Computed values

Task: estimate the DFT-r2SCAN result for Ti<sub>4</sub>NiBi<sub>2</sub> (space group No. 140).
Answer: density 8.16 g/cm³ and cohesive energy 4.33 eV/atom

Q: What does PET-OMAD-S (machine-learned potential) give for rutile SnO2 (space group P42/mnm) (started as rutile)?
A: The elastic constant C44 is 87.45 GPa and the Poisson's ratio (Hill average) is 0.348.
In the lab, it shows a C44 of 103.7 GPa (single crystal) and a Poisson's ratio of 0.29 (single crystal, Voigt-Reuss-Hill average of ultrasonic elastic constants).

Task: estimate the DFT-HSE06 result for Sr<sub>2</sub>AuSb (space group No. 225).
Answer: magnetic moment 0.00 μB/atom

Q: What does DFT-r2SCAN give for LiAgSnF<sub>6</sub> (space group No. 146)?
A: The volume is 13.6 Å³/atom.

Q: What does DFT-PBE give for Ti<sub>2</sub>ReB<sub>2</sub> (space group No. 127)?
A: The magnetic moment is 0.00 μB/atom.

Q: What does DFT-PBEsol give for hexagonal MgB<sub>2</sub> ((11-20) biaxial strain, ε = -2.4%)?
A: The lowest optical phonon at the zone centre (negative if imaginary) is 361.2 cm⁻¹ and the electrons' mean free path at 300 K is 22.50 nm.

Q: What does DFT-PBE give for UAs (space group No. 166)?
A: The magnetic moment is 0.00 μB/atom.

Q: What does SevenNet-0+D3(BJ) (machine-learned potential) give for an ultrathin sheet of HfSnS<sub>2</sub>Se<sub>2</sub> (space group No. 6) (layer count 3)?
A: The cleavage energy is 0.36 J/m2.

Q: What does SevenNet-0 (machine-learned potential) give for InGa2AlSb4 (space group Cm)?
A: The formation energy is -0.14 eV/atom.

Task: estimate the r2SCAN+rVV10 result for LiBi2Th4Te3 (space group R-3m).
Answer: theoretical band gap 0.00 eV

Task: estimate the DFT-HSE06 result for an ultrathin sheet of ScBiSb<sub>2</sub>Te<sub>6</sub> (space group No. 8) (1 ML) (remark: doubtful).
Answer: surface ionization energy 5.81 eV

Task: estimate the rSCAN result for FeAg (space group No. 123) (remark: doubtful: it includes the strain energy of another functional's geometry).
Answer: energy of mixing from Ag and Fe in the Fm-3m structure -154.1 meV/atom

Q: What does r2SCAN+rVV10 give for Sn<sub>2</sub>AsI<sub>2</sub> (space group No. 164)?
A: The density is 5.84 g/cm³, the energy above competing phases is 80 meV/atom, the cohesive energy is 2.85 eV/atom and the states at Fermi level is 0.47 per eV per atom.

Q: What does DFT-r2SCAN give for MnFe<sub>2</sub>IrO<sub>8</sub> (space group No. 12)?
A: The largest atomic moment is 3.58 μB, the magnetisation is 0.45 T, the size of the spin polarisation at Fermi level is 2 % and the lead of parallel spins over the best other order is -6 meV per magnetic atom.

Task: estimate the r2SCAN, for the best-conducting or the mean polarisation result for Ni<sub>2</sub>GaAl<sub>2</sub>Si (space group No. 115).
Answer: energy of the lowest plasmon for the best-conducting or the mean polarisation 17.30 eV

Q: What does DFT-PBE give for ZrFe<sub>2</sub>Si<sub>2</sub> (space group No. 139)?
A: The formation energy is -0.66 eV/atom.

Task: estimate the HSE06@PBE result for wurtzite ZnS ((0001) biaxial strain, ε = +2.25%).
Answer: theoretical smallest direct gap 3.315 eV
In the lab, unstrained ZnS (2H, P63mc) shows a band gap of 3.91 eV (2 K, gap at Gamma).

Task: estimate the DD-r2SCANH with spin-orbit coupling result for Sr<sub>2</sub>AsCl (space group No. 166).
Answer: excess of the least direct gap over the band gap by DD-r2SCANH 0.00 eV

Task: estimate the r2SCAN+rVV10 result for K<sub>2</sub>CuF<sub>4</sub> (space group No. 14).
Answer: density 3.31 g/cm³, energy above competing phases 38 meV/atom and cohesive energy 3.91 eV/atom
Experiment gives K2CuF4 (tetragonal) a density of 3.31 g/cm³ (298 K, X-ray density).

Q: What does PBE+D3 give for LuF<sub>3</sub> (space group No. 164) ([0001] axis strained by -3.6%, remaining dimensions unchanged) (remark: doubtful)?
A: The lowest optical phonon at the zone centre (negative if imaginary) is 52.82 cm⁻¹.

Task: estimate the DFT-HSE06 result for Ti2ClF5 (space group C2/m).
Answer: theoretical band gap 2.92 eV

Task: estimate the DFT-r2SCAN result for CaRhSi<sub>2</sub> (space group No. 63).
Answer: volume 18.1 Å³/atom

Q: What does PET-OMAD-S (machine-learned potential) give for defect chalcopyrite CdGa<sub>2</sub>Te<sub>4</sub>?
A: The bulk modulus is 29 GPa.

Task: estimate the a test of r2SCAN+U's magnetic order (no splitting calculated) result for KTiF<sub>3</sub> (space group No. 12).
Answer: mean altermagnetic splitting in HSE06 0.000 eV

Task: estimate the PET-OMat-S+D3(BJ) (machine-learned potential) result for an atomically thin sheet of monoclinic AgInCl4 (space group C2/m, monoclinic) (N = 2 layers).
Answer: cleavage energy 0.21 J/m2

Q: What does r2SCAN+rVV10 give for LuYC2OBr2 (space group Cm) (no spin)?
A: The density is 5.51 g/cm³ and the cohesive energy is 5.82 eV/atom.

Q: What does optB86b-vdW give for La<sub>2</sub>TeI<sub>2</sub> (space group No. 166)?
A: The density is 5.74 g/cm³ and the states at Fermi level is 0.55 per eV per atom.

Q: What does PBE+D3(BJ) give for an ultrathin sheet of VAsO<sub>5</sub> (space group No. 31) (1 ML)?
A: The cleavage energy is 0.38 J/m2.

Q: What does PET-OMat-S+D3(BJ) (machine-learned potential) give for an ultrathin sheet of 6H-CdI<sub>2</sub> (space group No. 164) (layer count 4)?
A: The cleavage energy is 0.22 J/m2.

Task: estimate the DFT-HSE06 result for CdCl<sub>2</sub> (space group No. 166) ((0001) biaxial strain, ε<sub>∥</sub> = +1.5%, ε<sub>⊥</sub> = 0).
Answer: theoretical band gap 4.49 eV
As measured, unstrained CdCl2 (R-3m) has a band gap of 6.4 eV (single crystal, near-normal-incidence reflectance).

Q: What does r2SCAN+rVV10 give for Ga<sub>2</sub>Se<sub>2</sub>S (space group No. 9)?
A: The theoretical Kane energy of the transition across the least direct gap is 2.99 eV and the theoretical height of the onset of absorption above the band gap is 0.11 eV.

Task: estimate the rigid-ion Morse (force field) result for SnSi<sub>3</sub>O<sub>8</sub> (space group No. 71) (remark: doubtful: the cell and its end members may not have kept one structure).
Answer: energy of mixing from SnO2 and SiO2 in the P42/mnm structure 88.09 meV/atom